Simulation summary

MACE-MPA-0 (machine-learned potential) predicts that Ni2Cu2InSn (space group No. 107) (remark: without LO-TO splitting) has a highest zone-center phonon frequency of 203 cm-1. As measured, SnWO4 (Pnna) has a highest zone-centre phonon of 778 cm⁻¹ (powder, micro-Raman spectroscopy). r²SCANh gives SnWO4 (space group No. 40) (remark: without LO-TO splitting) a highest zone-center phonon frequency of 916 cm-1. r²SCAN+D3(BJ) gives C10Br8N2 (space group No. 14) (at 1 gigapascals) (remark: without LO-TO splitting) a highest zone-center phonon frequency of 2151 cm-1. r2SCAN gives CsLiMgO2 (space group No. 12) (remark: without LO-TO splitting) a highest zone-center phonon frequency of 581 cm-1. r²SCAN+D3(BJ) gives C18Br6 (space group No. 43) (at 3 gigapascals) (remark: without LO-TO splitting) a highest zone-center phonon frequency of 2236 cm-1. PBEsol predicts that YZrTaO6 (space group P42nm) (remark: without LO-TO splitting) has a highest zone-center phonon frequency of 808 cm-1. HSE06 gives CdBe3S2Te2 (space group No. 6) (remark: without LO-TO splitting) a highest zone-center phonon frequency of 581 cm-1. r2SCAN gives NaY(BH4)4 (space group No. 20) (remark: without LO-TO splitting) a highest zone-center phonon frequency of 2583 cm-1. r2SCAN gives SrYGa3O7 (space group No. 35) (remark: has imaginary modes; without LO-TO splitting) a highest zone-center phonon frequency of 816 cm-1. PET-MAD-S 1.6 (machine-learned potential) gives ZnHg4Se2Te3 (space group No. 119) (remark: without LO-TO splitting) a highest zone-center phonon frequency of 182 cm-1. r²SCAN+rVV10 gives SiSe (space group No. 5) (remark: has imaginary modes; without LO-TO splitting) a highest zone-center phonon frequency of 518 cm-1. r2SCAN gives MnRuAl (space group No. 129) (at the lattice parameters of MnFeAl) (remark: without LO-TO splitting) a highest zone-center phonon frequency of 425 cm-1. PBEsol predicts that Cd3Zn2Te5 (space group I-4m2) (remark: without LO-TO splitting) has a highest zone-center phonon frequency of 184 cm-1. PBEsol gives Ru2Ga3 (space group No. 139) (remark: without LO-TO splitting) a highest zone-center phonon frequency of 239 cm-1. PET-OMat-S (machine-learned potential) predicts that W4NbMo5 (space group No. 123) (remark: without LO-TO splitting) has a highest zone-center phonon frequency of 263 cm-1. r²SCAN+rVV10 predicts that La2SeS2 (space group No. 164) (remark: without LO-TO splitting) has a highest zone-center phonon frequency of 264 cm-1.